Simulation summary

GGA-PBEsol run on Sr2ZnN2 in I4/mmm finished: VRH shear modulus G = 37.69 GPa, VRH Young's modulus = 96.50 GPa, stiffness matrix element C11 = 128.0 GPa, stiffness matrix element C12 = 35.59 GPa, stiffness matrix element C13 = 39.14 GPa
PET-OMat-S+D3(BJ) (machine-learned potential) run on ordered InTe0.5Se0.5 in Cm, #8, two-dimensional (2D) nanosheet, 2L finished: energy of cleavage = 0.31 J/m^2
Boltzmann equation in r2SCAN run on arsenopyrite iron arsenide sulfide, temperature: 300, grain: 50 finished: average lattice thermal conductivity at 300 K from the Boltzmann transport equation with r2SCAN = 30.39 W/(m K), lattice thermal conductivity κL at 300 K with 50 nm grains (r2SCAN) = 11.3 W/(m K)
PBEsol+DMFT at 600 K run on calcium manganese oxide in R-3c, #167, double counting: following, kelvin: 600 finished: percentage of magnetic-ion-derived states at the poorer edge of the DMFT gap Eg, reported as 0 if Eg is zero or set by a wide band = 65 %
r²SCAN run on GaZr in I41/amd, #141 finished: cell volume per atom = 23.4 Å³ per atom
LDA run on ordered Mg0.5Zn0.5O in R3m, #160 finished: computed Eg^dir = 1.848 eV [experiment: Mg0.5Zn0.5O (alloy, P63mc): band gap = 4.5 eV (film)]
PBE+D3(BJ) run on ordered HfTe0.5Se1.5 in P-3m1, #164, two-dimensional (2D) nanosheet, thickness 1 layer finished: energy of cleavage = 0.43 J/m^2
GGA-PBE run on TiTb2B6 in P6/mmm, #191 (remark: 4f moments left out) finished: magnetization M = 0.00 Bohr magnetons per atom
r²SCAN run on TiAgRhRu in F-43m, #216 finished: ΔEf = -0.09 eV/atom
r2SCAN+rVV10 run on Hg3Lu in P63/mmc, #194 finished: cell volume per atom = 22.0 Å³ per atom
r²SCAN run on Hg3AgPd2Ra3 in P-62m, #189 finished: magnetization M = 0.00 Bohr magnetons per atom
r²SCAN run on calcium dioxide in P21/c, #14 finished: ΔEf = -2.16 eV/atom [experiment: CaO2 (I4/mmm): formation enthalpy = -157.5 kcal/mol, or -2.277 eV/atom]